Computed values

Task: estimate the LDA result for CdZn$_{5}$Se$_{4}$Te$_{2}$ in P31m, No. 157 (+1.6% (0001) biaxial strain).
Answer: theoretical bandgap energy 0.81 eV

Task: estimate the r²SCAN result for Ru$_{2}$Rh$_{4}$Pd in R-3m, No. 166.
Answer: Fermi-level DOS projected onto Ru 4d orbitals (per eV per Ru atom) 1.05, Fermi-level DOS projected onto Rh 4d orbitals (per eV per Rh atom) 0.92 and Fermi-level DOS projected onto Pd 4d orbitals (per eV per Pd atom) 0.74

Task: estimate the r²SCAN result for SrAlSn$_{3}$ in C2/m, No. 12.
Answer: L* (CIELAB colour) 84, CIELAB red-green coordinate a* 0.00, color parameter b* -1 and C* (CIELAB color) 1

Q: What does r²SCAN give for ErCr6Ge6 in Amm2?
A: The density of electronic states at ε$_{F}$ is 0.31 per eV per atom.

Task: estimate the r²SCAN shifted to the HSE06 gap result for PrNHCl in P6$_{3}$mc, No. 186.
Answer: static index of refraction (electronic only) 1.98, high-frequency dielectric constant ε$_{∞}$ 3.93, index of refraction n for 589 nm light 2.03, birefringence in the long-wavelength limit 0.213, birefringence Δn at 589 nm 0.241 and Abbe number 28

Task: estimate the PBEsol result for CaAg$_{4}$P$_{2}$ in Cmmm, No. 65 (at 5 GPa).
Answer: wavenumber of the lowest-lying optical phonon at the Brillouin zone centre (negative if imaginary) 82.92 cm^-1

Q: What does HSE06 give for Rb2Co2O3 in Pnma?
A: The high-frequency dielectric constant ε$_{∞}$ is 3.25, the RI is 1.80, the linear birefringence is 0.263, the electronic zero-frequency reflectivity R(0) is 0.082 and the clamped-ion polarisability is 14.6 Å³ per formula unit.

In experiments on Ho2NiB4O10 (P21/c), the volume is 9.02 Å³/atom (diffraction).
Q: What does r²SCAN+U give for Ho$_{2}$NiB$_{4}$O$_{10}$ in P2$_{1}$/c, No. 14?
A: The average volume per atom is 8.9 Å^3/atom.

Task: estimate the PBEsol+DMFT at 600 K with a fixed double counting, paramagnetic result for Ni$_{2}$Pd$_{9}$CdTe$_{2}$ in P4/mmm, No. 123 (double counting: fixed, bands: pbesol, kelvin: 600).
Answer: paramagnetic DMFT band gap 0.0 eV, max. long-lived local moment m$_{z}$ (DMFT, PM phase) 0.78 μ_B and maximum root-mean-square z component of the instantaneous local moment in DMFT 1.05 μ_B

Task: estimate the r²SCAN result for RhPdZnIn in F-43m, No. 216.
Answer: plasma energy ħω_p 5.90 eV, r.m.s. Fermi speed 6.00 ×10⁵ m/s and λ × ρ$_{0}$ 10.7 ×10⁻¹⁶ Ω m²

Q: What does HSE06 give for Cu$_{2}$CdSiS$_{2}$Te$_{2}$ in C2, No. 5?
A: The average volume per atom is 23.5 Å^3/atom.

Q: What does WC give for TaVCo$_{3}$Cu in R3m, No. 160?
A: The density of states within about 0.2 eV of the Fermi energy is 1.263 states/eV per atom.

Q: What does r²SCAN+SOC give for mobile electrons in In$_{4}$SeS$_{5}$ in Pmmn, No. 59 (remark: The undoped crystal's own electrons and holes change the coefficient by 10 μV/K or more up to 10¹⁸ per cm³ at 900 K, and the second set's often at heavier doping and lower temperature too. Those values hang on the gap, and on giving electrons and holes the same relaxation time. r2SCAN usually makes a gap too narrow. HSE06 gives these bands a gap of 1.27 eV)?
A: The peak thermoelectric power factor per relaxation time at room temperature is 1.5 ×10¹⁰ W/(m K² s), the peak thermoelectric power factor per relaxation time at 600 K is 4.0 ×10¹⁰ W/(m K² s) and the peak thermoelectric power factor per relaxation time at 900 K is 7.2 ×10¹⁰ W/(m K² s).

Q: What does r²SCAN give for ScRhAu$_{2}$ in P4/mmm, No. 123 (remark: doubtful)?
A: The mean Fermi speed is 4.634 10⁵ m/s.

Q: What does r²SCAN give for lanthanum tantalum oxynitride in P2$_{1}$/c, No. 14?
A: The energy above the ground-state hull is 10 meV per atom, the E$_{coh}$ is 7.10 eV atom⁻¹, the density is 9.13 g/cc and the ΔE$_{f}$ with SOC is -2.238 eV atom⁻¹.

Task: estimate the r²SCAN result for LaIr$_{6}$Sn$_{4}$ in P-6m2, No. 187.
Answer: average volume of lanthanum atoms by Bader partitioning 21.0 Å³, average volume of iridium atoms by Bader partitioning 20.4 Å³ and average volume of tin atoms by Bader partitioning 15.4 Å³